crystal; symmetry; system; measured; method; result
Ti4Ni2C; Fd-3m, no. 227; -; -; DFT (r2SCAN); bulk modulus 184 GPa
Ni2Pt5Cu2; C2/m, no. 12; -; -; DFT (r2SCAN); "site moments (Ni) 0.99 μB; site moments (Cu) 0.03 μB"
Ba2BiAt; R-3m, no. 166; -; -; r²SCAN+rVV10; "electron density of states mass 0.98 m_e; effective density of conduction states at 300 K 2.4e+19 per cm³; distance to the next conduction band 1.46 eV; hole mass 1.9 m_e; hole density of states mass 3.9 m_e; effective density of valence states at 300 K 1.9e+20 per cm³"
Y4Sb2PS; P2/m; -; -; r²SCAN+rVV10; "absorption of a small sphere in water (400 to 700 nm) 12 μm²/μm³; absorption of a small sphere in water (700 to 1350 nm) 7.2 μm²/μm³"
rock-salt magnesia; -; uniaxial [111] strain of +1%; unstrained MgO (Fm-3m): volume = 9.35 Å³/atom (300 K, diffraction); rigid-ion Morse (force field); volume 9.6 Å³ per atom
Sr2OIF; Cmme, no. 67; -; -; r²SCAN+rVV10; "elastic constant (C44) 8.3 GPa; elastic constant (C55) 28.6 GPa; elastic constant (C66) 8.6 GPa"
fluorite cadmium(II) fluoride; Fm-3m, no. 225; under uniaxial strain of -2.25% in the [111] direction, other dimensions fixed; unstrained CdF2 (fluorite, Fm-3m): refractive index = 1.576 (single crystal, at 589 nm); G0W0+BSE; "binding energy of the lowest direct exciton 0.702 eV; refractive index at 589 nm with excitons 1.625"
wurtzite InAs; P63mc; -; "InAs (F-43m): density = 5.66 g/cm³ (300 K); InAs (zincblende, F-43m): cohesive energy = 600 kJ/mol (298 K, atomization enthalpy from thermochemical data)"; r²SCAN+rVV10; "energy above hull 7 meV/atom; cohesive energy 3.21 eV/atom; density 5.60 g/cm³"
RbSbSeTe; R3m, no. 160; -; -; PET-OMAD-S (machine-learned potential); "shear modulus (Hill average) 15.07 GPa; Young's modulus (Hill average) 38.51 GPa; elastic constant C11 50.93 GPa; elastic constant C12 16.27 GPa; elastic constant C13 20.40 GPa; elastic constant C33 43.78 GPa"
skutterudite rhodium triantimonide; -; -; -; DFT (r2SCAN); "interband ε2 (3 eV) 25; interband ε2 (5 eV) 8.3"
double perovskite Cs2AgInBr6; Fm-3m; -; -; r²SCAN+rVV10; "energy above hull 0.0 meV/atom; cohesive energy 3.00 eV/atom; density 4.88 g/cm³"
Sn4AsTe3; P4/mmm; -; -; r²SCAN+rVV10; states at Fermi level with spin-orbit coupling 0.39 per eV per atom